{"compound": "scheelite-type barium molybdate(VI)", "space_group": "I41/a, no. 88", "method": "PBE+U", "remark": "without LO-TO splitting", "maximum zone-center phonon frequency (no LO-TO splitting) [cm-1]": 876, "experimental value": "highest zone-centre phonon 892 cm⁻¹ (spontaneous Raman)"}